orthorhombic K2Ti3F11 (Pmm2)
functional: r2SCAN+U
ΔHf: -3.52 eV atom⁻¹

CsPbI3 (Fddd)
functional: r2SCAN+rVV10
ΔHf: -1.10 eV atom⁻¹
measured: CsPbI3 (Pnma): formation enthalpy -538.9 kJ/mol (solution calorimetry in DMSO)

IrCu (P4/mmm)
functional: PBE
ΔHf: 0.27 eV atom⁻¹

LiBF4 (P63)
functional: r2SCAN+rVV10
ΔHf: -3.17 eV atom⁻¹
measured: LiBF4 (P3121): formation enthalpy -1838.4 kJ/mol (298 K)

tetragonal Pb2OF2 (P42/nmc)
functional: r2SCAN+rVV10
ΔHf: -2.06 eV atom⁻¹

Li4GdHg4 (I4/mmm)
functional: r2SCAN
ΔHf: -0.38 eV atom⁻¹

monoclinic Na2OsTaO6 (P21/c)
functional: r2SCAN+rVV10
ΔHf: -2.20 eV atom⁻¹

tetragonal ZrGeSb (P4/nmm)
functional: r2SCAN
ΔHf: -0.65 eV atom⁻¹

monoclinic (HClO)(Cl2) (P21/c)
functional: r2SCAN+D4
ΔHf: -0.31 eV atom⁻¹

orthorhombic YPd3Si2 (Imma)
functional: r2SCAN
ΔHf: -0.83 eV atom⁻¹

rhombohedral SrCO3 (R32)
functional: r2SCAN
ΔHf: -2.40 eV atom⁻¹
measured: SrCO3 (strontianite, Pnma): formation enthalpy -1218.7 kJ/mol (298 K)

orthorhombic SrCa3Zn2N4 (Amm2)
functional: optB88-vdW
remark: doubtful: it includes the strain energy of another functional's geometry
ΔHf: -0.86 eV atom⁻¹

rhombohedral HgU2O7 (R3m)
functional: r2SCAN+D4
ΔHf: -2.65 eV atom⁻¹

Cs14Cu11O13 (C2)
functional: r2SCAN
ΔHf: -1.06 eV atom⁻¹

cubic Nd4As3H3 (I-43d)
functional: r2SCAN+rVV10
ΔHf: -1.14 eV atom⁻¹

rhombohedral AgRhS2 (R-3m)
functional: PBE
ΔHf: -0.37 eV atom⁻¹

CH3NH3Br2 (P-1)
functional: r2SCAN+D4
ΔHf: -0.37 eV atom⁻¹

orthorhombic SrMgGe (Pnma)
functional: r2SCAN+rVV10
ΔHf: -0.64 eV atom⁻¹

rhombohedral Pb4AsSe3 (R-3m)
functional: r2SCAN
ΔHf: -0.47 eV atom⁻¹

CoAsO4 (I-4)
functional: r2SCAN+U
ΔHf: -1.23 eV atom⁻¹

cubic LiMg2In (Fm-3m)
functional: r2SCAN
ΔHf: -0.21 eV atom⁻¹

hexagonal FeCN2 (P63/mmc)
functional: PBE
ΔHf: 0.22 eV atom⁻¹

monoclinic ZnCd3Se4 (Cm)
functional: PBEsol
ΔHf: -0.57 eV atom⁻¹

orthorhombic LuCoH3 (Cmcm)
functional: r2SCAN
ΔHf: -0.53 eV atom⁻¹